With r2SCAN, we obtain for monoclinic Eu(BF4)2 in C2/m an electron mass (at 4° from c) of 0.73 m_e, an electron mass (along b) of 1.2 m_e and an electron mass (at 4° from the normal to the bc plane) of 1.2 m_e.
Calculations on K2NiF4-type Ca2GeO4 in I4/mmm with r2SCAN shifted to the HSE06 gap yield an onset of direct absorption at 1 per μm of 5.66 eV, a calculated onset above band gap of 0.57 eV, an onset of direct absorption at 10 per μm of 6.38 eV, a direct absorption at 589 nm of 0.00 per μm and an efficiency of an ideal solar cell 0.5 μm thick by direct absorption of 0.0 %.
Calculations on tetragonal carbon disulphide in P4_2/mnm with rVV10 (remark: without LO-TO splitting) yield a highest zone-center phonon of 1478 cm⁻¹. As measured, CS2 (Cmce) has a highest zone-centre phonon of 1530 cm⁻¹ (ATR infrared).
Calculations on tetragonal SrLaIn6 in P4/mmm with r2SCAN yield a reflectance (450 nm) of 72 %, a reflectance (550 nm) of 78 %, a reflectance (633 nm) of 78 % and a reflectance (650 nm) of 78 %.
With PBEsol, we obtain for tetragonal Sr2MnTeO6 in I4/m (remark: not the ground state) a volume of 12.8 Å³ per atom.
With r2SCAN, we obtain for rhombohedral Sm3DyO6 in R-3 a distance to the next valence band of 0.00 eV.
With HSE06, we obtain for cubic Zr2MoAu in Fm-3m ((001) in-plane biaxial strain of +3%) a lowest optical phonon at the zone centre (negative if imaginary) of 114.4 cm⁻¹.
Calculations on V2NiPt3 in Cmmm with r2SCAN yield a nearest neighbours (Ni–Pt) of 2.68 Å and a nearest neighbours (V–Pt) of 2.69 Å.
With HSE06 with spin–orbit coupling, we obtain for electrons in LiN3 in C2/m a Seebeck coefficient at 300 K (doping 1e+18 per cm³) of -588 μV/K, a Seebeck coefficient at 300 K (doping 1e+19 per cm³) of -390 μV/K, a Seebeck coefficient at 300 K (doping 1e+20 per cm³) of -202 μV/K and a Seebeck coefficient at 300 K (doping 1e+21 per cm³) of -87 μV/K.
Calculations on Pna21 BeSiN2(010) on F-43m BAs(110) with r2SCAN+rVV10 yield a work of separation of 1.57 J/m², a shortest distance across of 1.56 Å and an interface dipole of -0.601 eV.
With r2SCAN, we obtain for cubic ZnSi23 in Pm-3n a r2SCAN gap without the coupling of 0.85 eV.
Calculations on monoclinic Y6GeSe5 in C2/m with r2SCAN yield a colour CIELAB (L*) of 49, a colour CIELAB (a*) of -10, a colour CIELAB (b*) of -10 and a colour CIELAB (C*) of 15.
With r2SCAN, we obtain for orthorhombic Ag(AsF6)F in Pnma an electron density of states mass of 2.9 m_e, an effective density of conduction states at 300 K of 1.3e+20 per cm³, a distance to the next conduction band of its spin of 0.00 eV, a hole mass of 5.7 m_e, a hole density of states mass of 10 m_e and an effective density of valence states at 300 K of 8.4e+20 per cm³.
Calculations on α-NaAlO2 in R-3m with r2SCAN yield a magnetic moment of 0.00 μB per atom.
With HSE06, we obtain for the oxygen self-interstitial in LiNbO3-type lithium tantalate a transition level above valence band (+4/+3) of 0.44 eV, a transition level below conduction band (+4/+3) of 4.96 eV, a transition level above valence band (+3/+2) of 0.54 eV, a transition level below conduction band (+3/+2) of 4.87 eV, a transition level above valence band (+2/+1) of 1.53 eV and a transition level below conduction band (+2/+1) of 3.88 eV.
With r2SCAN, we obtain for rhombohedral palladium(II) selenide in R3m (remark: metallic, and in good metals electrons carry most of the heat) a bulk over shear modulus of 3.06, a longitudinal sound speed of 4.27 km/s, a transverse sound speed of 2.03 km/s, a mean sound speed of 2.29 km/s, a Debye temperature of 254 K and a minimum lattice thermal conductivity of 0.65 W/(m K).
With r2SCAN, we obtain for orthorhombic SrCoGe2 in Cmcm a states at the Fermi level of 0.51 per eV per atom.
Calculations on monoclinic Zn2TeO5 in C2/c (at a temperature of 600 K) with r2SCAN yield a median free path (heat carriers) of 4.9 nm, a median speed (heat carriers) of 2.6 km/s and a median lifetime (heat carriers) of 1.7 ps.
Calculations on tetragonal CeP2Se6 in P4_2/m with r2SCAN+rVV10 yield an electron density of states mass of 23 m_e, an effective density of conduction states at 300 K of 2.7e+21 per cm³, a distance to the next conduction band of 0.00 eV, a hole mass of 2.4 m_e, a hole density of states mass of 5.1 m_e and an effective density of valence states at 300 K of 2.9e+20 per cm³.
Calculations on AlGa5N6 in R3 with mBJ yield a calculated band gap of 3.43 eV.
With HSE06, we obtain for monoclinic Y3GaTe2 in C2/m a density of 5.76 g/cm³ and an energy above competing phases of 20 meV/atom.
With HSE06, we obtain for cubic Ce3N4 in I-43d a calculated least direct gap of 2.56 eV, a density of 7.96 g/cm³ and an energy above competing phases of 96 meV/atom.
Calculations on orthorhombic CuAu8Sn2 in Immm with r2SCAN yield an electrons per atom (filled shells, Sn 5p) of 2.7 and a band centre from the Fermi level (filled shells, Sn 5p) of -3.91 eV.
With r2SCAN, we obtain for a random alloy of InRhO3 in R-3c a mean nearest neighbour distances (In–O) of 2.17 Å and a mean nearest neighbour distances (Rh–O) of 2.08 Å.